DFT results

With PET-OMat-S (machine-learned potential), we obtain for KBaSb (F-43m, no. 216) a frequency of the lowest Γ-point optical mode (negative values denote imaginary frequencies) of 89.23 cm^-1.
With PBEsol, we obtain for wurtzite gallium(III) antimonide a frequency of the lowest Γ-point optical mode (negative values denote imaginary frequencies) of 36.83 cm^-1, an average lattice thermal conductivity at 300 K of 24.30 W/m-K, a basal-plane (⊥ c) lattice thermal conductivity at T = 300 K of 24.63 W/m-K and an isotropic average of the lattice thermal conductivity tensor at 300 K in the absence of isotopic disorder of 24.83 W/m-K. When GaSb (F-43m) is measured, the thermal conductivity is 40 W/(m K) (300 K). When GaSb (zincblende, F-43m) is measured, the thermal conductivity is 0.35 W/(cm K), or 35 W/(m K) (300 K).
With BEEF-vdW, we obtain for KHBr2 (I4/mcm, no. 140) a frequency of the lowest Γ-point optical mode (negative values denote imaginary frequencies) of 39.60 cm^-1.
Calculations on TiNi2 (Fd-3m, no. 227) (+0.8% uniaxial strain along [001]) with PBEsol yield a frequency of the lowest Γ-point optical mode (negative values denote imaginary frequencies) of -39.52 cm^-1.